Simulation summary

## Zn5Co2O8 [Cm]
r2SCAN+U results
total magnetic moment per atom: 0.00 μ_B/atom

## K2BiRuO6 [Fm-3m]
PBEsol results
total magnetic moment per atom: 0.10 μ_B/atom

## RbTcH2Br8 [C2/m]
r2SCAN+rVV10 results
total magnetic moment per atom: 0.17 μ_B/atom

## Y3Sc [P-6m2]
r2SCAN results
total magnetic moment per atom: 0.68 μ_B/atom

## Pd3CoPtNi7 [Pmm2]
optB86b-vdW results
total magnetic moment per atom: 0.66 μ_B/atom

## UCu2Si2 [P4/nmm]
HSE12s results
total magnetic moment per atom: 0.43 μ_B/atom
measured: UCu2Si2 (I4/mmm): saturation moment per atom 0.31 μB (single crystal, 4.2 K, magnetisation)

## Ca2AgGaTe4 [P21/m]
r2SCAN+rVV10 results
total magnetic moment per atom: 0.00 μ_B/atom

## VTe [Cmcm], -2% (001) biaxial strain
PBEsol+U results
total magnetic moment per atom: 0.00 μ_B/atom

## NaBr [P63/mmc]
r2SCAN results
total magnetic moment per atom: 0.00 μ_B/atom

## LiMnOF [P3m1]
r2SCAN+U results
total magnetic moment per atom: 0.00 μ_B/atom

## Zr2Ni21B6 [Fm-3m]
r2SCAN results
total magnetic moment per atom: 0.00 μ_B/atom

## VNbO4 [I41/a], (001) surface, 10.1 Å film
WC results
total magnetic moment per atom: 0.33 μ_B/atom

## Ti2Cu2Be15 [R-3m]
r2SCAN results
total magnetic moment per atom: 0.00 μ_B/atom

## Nb2FeP [P21/m]
r2SCAN results
total magnetic moment per atom: 0.00 μ_B/atom

## VCrAs2 [Pmc21]
r2SCAN results
total magnetic moment per atom: 0.00 μ_B/atom

## Ba2NiTe3O12 [R-3m]
r2SCAN+U results
total magnetic moment per atom: 0.00 μ_B/atom

## RbK2Cu2Cl6 [C2/m]
r2SCAN+U+rVV10 results
total magnetic moment per atom: 0.09 μ_B/atom

## Pr2CuO4(100) surface [I4/mmm], 9.8 Å slab
PBEsol results
total magnetic moment per atom: 0.48 μ_B/atom

## SrV4O10 [P-1]
r2SCAN results
remark: the magnetic order is undecided
total magnetic moment per atom: 0.13 μ_B/atom

## Ti2Ta5V2Ge3C6 [P63/mmc]
r2SCAN results
total magnetic moment per atom: 0.00 μ_B/atom

## Bi2TiO5 [Cmc21]
r2SCAN+rVV10 results
total magnetic moment per atom: 0.00 μ_B/atom

## Sr3Fe2PtO9 [P-3m1]
r2SCAN+U results
total magnetic moment per atom: 0.65 μ_B/atom

## VTlF3 [Pm-3m]
PBEsol+SOC results
total magnetic moment per atom: 0.00 μ_B/atom

## CoPt3 [Imm2]
r2SCAN results
total magnetic moment per atom: 0.84 μ_B/atom
measured: Co0.25Pt0.75 (Pm-3m): saturation moment per atom 0.61 μB

## Th3AsN3 [R-3]
r2SCAN results
total magnetic moment per atom: 0.00 μ_B/atom

## GaSe [Pa-3]
vdW-DF-cx results
total magnetic moment per atom: 0.00 μ_B/atom

## V12Ga3As [Pmmm]
r2SCAN results
total magnetic moment per atom: 0.00 μ_B/atom

## Ag2MgSiS4 [Pc]
r2SCAN+rVV10 results
total magnetic moment per atom: 0.00 μ_B/atom

## Fe4Co4C [I4/mmm]
r2SCAN results
total magnetic moment per atom: 2.08 μ_B/atom

## CuAu-type NiPt
r2SCAN results
total magnetic moment per atom: 0.65 μ_B/atom
measured: NiPt (disordered, Fm-3m): saturation moment per atom 0.25 μB (disordered, vibrating sample magnetometer)

## BaSr2NiO4 [C2/c], under an applied pressure of 5 GPa
SOGGA11 results
total magnetic moment per atom: 0.25 μ_B/atom

## NaV3(PO4)3 [Ima2]
r2SCAN+U results
total magnetic moment per atom: 0.00 μ_B/atom